Computed values

GGA-PBEsol gives nitratine (NaNO3) in R-3c an electron effective mass m* of 2.47 m₀. PBEsol+D3(BJ) predicts that a sheet of MgZnCl4 in C2/m (2 layers) has a surface ionisation energy of 8.06 eV. r2SCAN meta-GGA gives LiIrGa2 in P4/mmm a ΔH_f of -0.39 eV per atom. PET-MAD-S 1.6 (machine-learned potential) predicts that Li2SiN2 in I4/mmm has a lowest optical phonon frequency at Γ (imaginary shown as negative) of 191.8 cm^-1. GGA-PBEsol gives wurtzite SiC (+1.2% strain applied along the [0001] axis) a lowest optical phonon frequency at Γ (imaginary shown as negative) of 253.8 cm^-1, a directionally averaged lattice thermal conductivity κ_L at 300 K of 449.2 W/(m K), a phonon thermal conductivity κ_ph in the plane normal to c at 300 K of 476.5 W/(m K), a phonon thermal conductivity along the c-axis at 300 K of 394.5 W/(m K) and a mean phonon thermal conductivity κ_ph at 300 K, excluding phonon-isotope scattering of 506.9 W/(m K). Experiment gives unstrained SiC (4H, P63mc) a thermal conductivity of 345 W/(m K) (single crystal, along c, 300 K, semi-insulating). Experiment gives unstrained SiC (hexagonal α, P63mc) a thermal conductivity of 490 W/(m K) (single crystal, in the basal plane, 298 K). Experiment gives unstrained SiC (phase not stated) a thermal conductivity of 4.9 W/(cm K) (300 K). PBE+D3(BJ) predicts that Bi2Te3-type In2Te3 in R-3m has a mean atomic volume of 30.0 A^3/atom. In the lab, In2Te3 (F-43m) shows a volume of 35.18 Å³/atom (diffraction). r2SCAN meta-GGA gives Tc4RuB2 in C2/c a calculated bandgap of 0.00 eV. r2SCAN meta-GGA predicts that NaAu2TaSe4 in P-42m has a calculated density of 5.76 g cm⁻³ and an E_coh per atom of 3.87 eV per atom. r2SCAN meta-GGA gives K2Th2P3F in P-6m2 a total magnetic moment per atom of 0.00 μB/atom. r2SCAN meta-GGA gives NaSrBiF6 in P3 a mean atomic volume of 13.7 A^3/atom. r²SCAN+D4 gives YOI in C2/m a ΔH_f of -3.02 eV per atom. r2SCAN meta-GGA predicts that NbMoO5 in P-1 has a total magnetic moment per atom of 0.00 μB/atom. Stillinger-Weber (force field) gives Cd4SSeTe2 in P-42m a K_0 of 48 GPa. RPBE predicts that Rh3Ag/Rh(111), 100 °C has a d-band center ε_d of -1.67 eV and a minimum site-exchange energy with the second layer of 1.15 eV. r2SCAN meta-GGA predicts that FeCo2Ir2 in I4/mmm has a calculated density of 14.52 g cm⁻³, an E_compound − E_competing phases of 65 meV atom⁻¹, an E_coh per atom of 5.70 eV per atom and a D(E_F) of 0.40 per eV per atom. r2SCAN meta-GGA predicts that Li3Be2Al2F13 in P312 has a ΔH_f of -3.49 eV per atom.